Computed values

rutile-like MnC4N6 / r²SCAN / volume: 15.5 Å³ per atom [experiment: volume 15.41 Å³/atom (diffraction)]
tetragonal CaCu2Al2 [I4/mmm] / r²SCAN / elastic constant (C11): 120 GPa / elastic constant (C12): 48.5 GPa / elastic constant (C13): 62.8 GPa / elastic constant (C33): 116 GPa / elastic constant (C44): 44.8 GPa / elastic constant (C66): 39.9 GPa
triclinic SnP4O11 [P-1] / r²SCAN / energy above hull: 26 meV/atom / cohesive energy: 5.12 eV/atom / density: 3.07 g/cm³ / formation energy with spin-orbit coupling: -2.112 eV/atom
monoclinic C11H10CrO3 [P21/m] / r2SCAN with spin–orbit coupling / r2SCAN gap with the coupling: 3.25 eV
rhombohedral K2Na2HgAs2(11-20) surface [R-3m], 10.6 Å thick layer / HISS / surface ionization energy: 3.55 eV
IrMoO6 [P21/c] / PBEsol+DMFT at 600 K / magnetic ions' share of the states at the poorer edge of the gap by DMFT, taken as 0 if there is no gap or a wide band sets it: 0.00 %
orthorhombic Y3Ir2Ga9 [Immm] / r²SCAN / plasma frequency: 2.91 eV / rms Fermi velocity: 4.75 ×10⁵ m/s / resistivity times mean free path: 31.2 ×10⁻¹⁶ Ω m² / lowest plasma frequency: 2.76 eV / highest plasma frequency: 3.18 eV / resistivity times mean free path along best axis: 27.7 ×10⁻¹⁶ Ω m²
orthorhombic CrThS3 [Pnma] / r²SCAN / bulk over shear modulus: 2.03 / longitudinal sound speed: 4.66 km/s / transverse sound speed: 2.54 km/s / mean sound speed: 2.84 km/s / Debye temperature: 307 K / minimum lattice thermal conductivity: 0.72 W/(m K)
MgHfZrIn [Pmmm], 2 + 2 superlattice / r2SCAN+SOC / density of states within about 0.4 eV of the Fermi level: 0.765 states/eV per atom
trigonal RbLiNbCl6 [P-31c] / r2SCAN+rVV10 shifted to the HSE06 gap / calculated onset above band gap: 0.01 eV / onset of direct absorption at 10 per μm: 4.41 eV / direct absorption at 589 nm: 0.00 per μm / efficiency of an ideal solar cell 0.5 μm thick by direct absorption: 8.7 %
monoclinic LaCuS2 [P21/c] / r²SCAN / shear modulus: 38.9 GPa / Young's modulus: 98.8 GPa / Poisson ratio: 0.27 / density: 5.33 g/cm³ / hydrostatic bulk modulus: 70.8 GPa / universal anisotropy index: 0.32 [experiment: density 5.29 g/cm³ (monoclinic, single crystal, directly measured density)]
orthorhombic Pt2PdB [Cmcm] / r2SCAN+SOC (remark: doubtful: it includes the strain energy of another functional's geometry) / energy of formation: -0.22 eV per atom
HfZrS6 [Pm], at 600 K / r2SCAN+rVV10 / median speed (heat carriers along the best direction): 2.7 km/s / median lifetime (heat carriers along the best direction): 12 ps
monoclinic CsUO2(SeO3)Cl [P21/c] / r²SCAN / bulk modulus: 15 GPa
trigonal BiSiTe3 [P-31m] / r2SCAN+rVV10 shifted to the HSE06 gap / calculated onset above band gap: 0.37 eV / onset of direct absorption at 10 per μm: 1.89 eV / direct absorption at 589 nm: 21 per μm / efficiency of an ideal solar cell 0.5 μm thick by direct absorption: 23.9 %
monoclinic KNaNpSe3 [P21/m] / r2SCAN+rVV10 / nearest neighbours (Np–Se): 2.69 Å / nearest neighbours (Na–Se): 2.94 Å / nearest neighbours (K–Se): 3.17 Å